Compound & Space group & Functional & RPA atomic volume [Å^3/atom] & experimental value \\
\hline
beta-gallium oxyhydroxide & Pmn2$_{1}$ & the RPA on the volume (on r2SCAN's orbitals) & 7.97 & GaO(OH) (Pnma): volume = 8.21 Å³/atom (303 K, diffraction) \\